Calculated properties

formula; symmetry; case; functional; result; observed
Ag2CoTi; P4mm, No. 99; -; DFT-PBEsol; "lowest optical phonon frequency at Γ (imaginary shown as negative) 104.1 cm^-1; basal-plane ρ_e-ph at 300 K 37.51 μΩ·cm; c-axis resistivity due to electron-phonon scattering at 300 K 42.95 μΩ·cm; electron-phonon mass enhancement parameter λ 0.660; average distance an electron travels between collisions at 300 K 4.474 nm"; -
α-cristobalite SiO2; -; -; DFT-PBEsol; lowest optical phonon frequency at Γ (imaginary shown as negative) 44.04 cm^-1; -
Mn2SmSi2; I4/mmm, No. 139; -; MACE-MPA-0 (machine-learned potential); lowest optical phonon frequency at Γ (imaginary shown as negative) 142.2 cm^-1; -
BiTlS2; R-3m, No. 166; -; DFT-PBEsol; "lowest optical phonon frequency at Γ (imaginary shown as negative) 43.03 cm^-1; κ_l,avg (300 K) 1.237 W/mK; phonon thermal conductivity perpendicular to the c-axis at 300 K 1.341 W/mK; lattice contribution to the c-axis thermal conductivity at 300 K 1.029 W/mK; mean κ_lat of the monoisotopic crystal at T = 300 K 1.238 W/mK"; thermal conductivity = 0.875 W/(m K) (300 K)
B2 GaRu; -; +2% biaxial strain in the (110) plane; PET-MAD-S 1.6 (machine-learned potential); lowest optical phonon frequency at Γ (imaginary shown as negative) 177.2 cm^-1; -
CoCl2; P-3m1, No. 164; on the lattice of CoBr2; DFT (LDA); lowest optical phonon frequency at Γ (imaginary shown as negative) 161.0 cm^-1; -
CsCl-type AuMg; -; -1.6% uniaxial strain along [001]; PET-OMat-S (machine-learned potential); lowest optical phonon frequency at Γ (imaginary shown as negative) 188.4 cm^-1; -
Pt2Ti; Cmmm, No. 65; -; DFT-PBEsol; lowest optical phonon frequency at Γ (imaginary shown as negative) 78.62 cm^-1; -
Cd3HgSe2Te2; P3m1; -; SevenNet-l3i5+D3(BJ) (machine-learned potential); lowest optical phonon frequency at Γ (imaginary shown as negative) 16.33 cm^-1; -
BGaP2; P-4m2, No. 115; -; PET-OMat-S (machine-learned potential); lowest optical phonon frequency at Γ (imaginary shown as negative) 172.1 cm^-1; -
Bi2Se2Te; -; sheet, +1.6% biaxial strain in its plane; DFT-PBEsol; lowest optical phonon frequency at Γ (imaginary shown as negative) 41.21 cm^-1; -
AgAuSn; R3m; -; DFT-PBEsol; lowest optical phonon frequency at Γ (imaginary shown as negative) 60.03 cm^-1; -
InBSbAs; R3m, No. 160; -; DFT-r2SCAN; lowest optical phonon frequency at Γ (imaginary shown as negative) 25.78 cm^-1; -
AlNb6As; Pm-3, No. 200; -; PET-MAD-S 1.6 (machine-learned potential); lowest optical phonon frequency at Γ (imaginary shown as negative) 106.9 cm^-1; -
tetragonal YC2; -; -; MACE-MPA-0 (machine-learned potential); lowest optical phonon frequency at Γ (imaginary shown as negative) 282.8 cm^-1; -
AlGaN2; P4/mmm, No. 123; -1% uniaxial strain along [001]; PET-OMat-S (machine-learned potential); "lowest optical phonon frequency at Γ (imaginary shown as negative) 216.8 cm^-1; κ_l,avg (300 K) 19.55 W/mK; phonon thermal conductivity perpendicular to the c-axis at 300 K 21.40 W/mK; lattice contribution to the c-axis thermal conductivity at 300 K 15.83 W/mK; mean κ_lat of the monoisotopic crystal at T = 300 K 19.67 W/mK"; -
Cu3Pt; Pm-3m, No. 221; +1.5% biaxial strain in the (111) plane, other dimensions held; DFT-r2SCAN; lowest optical phonon frequency at Γ (imaginary shown as negative) 128.1 cm^-1; -
RuIrGeTi; P4mm; -; DFT-PBEsol; lowest optical phonon frequency at Γ (imaginary shown as negative) 92.95 cm^-1; -
VTaHfC2; R3m, No. 160; -; DFT-r2SCAN; lowest optical phonon frequency at Γ (imaginary shown as negative) 86.66 cm^-1; -
AlB2-type VB2; -; -; DFT-PBE; lowest optical phonon frequency at Γ (imaginary shown as negative) 465.6 cm^-1; -
GaSc2N3; P-3m1, No. 164; -2.4% uniaxial strain along [11-20], other dimensions held; DFT-PBEsol; lowest optical phonon frequency at Γ (imaginary shown as negative) 114.5 cm^-1; -
LiNbO2; P63/mmc; +1.5% biaxial strain in the (0001) plane; DFT-PBEsol; "lowest optical phonon frequency at Γ (imaginary shown as negative) 67.55 cm^-1; κ_l,avg (300 K) 15.48 W/mK; phonon thermal conductivity perpendicular to the c-axis at 300 K 21.14 W/mK; lattice contribution to the c-axis thermal conductivity at 300 K 4.160 W/mK; mean κ_lat of the monoisotopic crystal at T = 300 K 15.71 W/mK"; -
TaMoCN; P4/mmm, No. 123; -; DFT-PBEsol; lowest optical phonon frequency at Γ (imaginary shown as negative) -65.32 cm^-1; -
PdNi; I41/amd, No. 141; -; PET-OMat-S (machine-learned potential); lowest optical phonon frequency at Γ (imaginary shown as negative) 146.4 cm^-1; -
IrPtRuNb; P4mm, No. 99; -; DFT-PBEsol; "lowest optical phonon frequency at Γ (imaginary shown as negative) 69.53 cm^-1; basal-plane ρ_e-ph at 300 K 13.46 μΩ·cm; c-axis resistivity due to electron-phonon scattering at 300 K 43.38 μΩ·cm; electron-phonon mass enhancement parameter λ 0.473; average distance an electron travels between collisions at 300 K 6.738 nm"; -
Al3AsSb2; P3m1, No. 156; -1.5% uniaxial strain along [0001]; DFT-PBEsol; "lowest optical phonon frequency at Γ (imaginary shown as negative) 43.19 cm^-1; κ_l,avg (300 K) 26.07 W/mK; phonon thermal conductivity perpendicular to the c-axis at 300 K 28.67 W/mK; lattice contribution to the c-axis thermal conductivity at 300 K 20.87 W/mK; mean κ_lat of the monoisotopic crystal at T = 300 K 26.44 W/mK"; -
berndtite (SnS2); P-3m1, No. 164; -0.5% biaxial strain in the (0001) plane; DFT (LDA); lowest optical phonon frequency at Γ (imaginary shown as negative) 206.9 cm^-1; -
Zn2MgO3; I-4m2, No. 119; -; DFT-PBEsol; "lowest optical phonon frequency at Γ (imaginary shown as negative) 115.6 cm^-1; κ_l,avg (300 K) 31.36 W/mK; phonon thermal conductivity perpendicular to the c-axis at 300 K 34.70 W/mK; mean κ_lat of the monoisotopic crystal at T = 300 K 33.72 W/mK"; -
WMoO6; P4/mmm, No. 123; +1.5% biaxial strain in the (001) plane; DFT-r2SCAN; lowest optical phonon frequency at Γ (imaginary shown as negative) -446.0 cm^-1; -
Li2CAs2; I4/mmm, No. 139; -; DFT-PBEsol; lowest optical phonon frequency at Γ (imaginary shown as negative) 34.80 cm^-1; -
L10 AgAu; P4/mmm, No. 123; -; SevenNet-l3i5 (machine-learned potential); lowest optical phonon frequency at Γ (imaginary shown as negative) 92.45 cm^-1; -
delafossite InCuO2; R-3m, No. 166; -; PET-OMAD-S (machine-learned potential); lowest optical phonon frequency at Γ (imaginary shown as negative) 117.8 cm^-1; -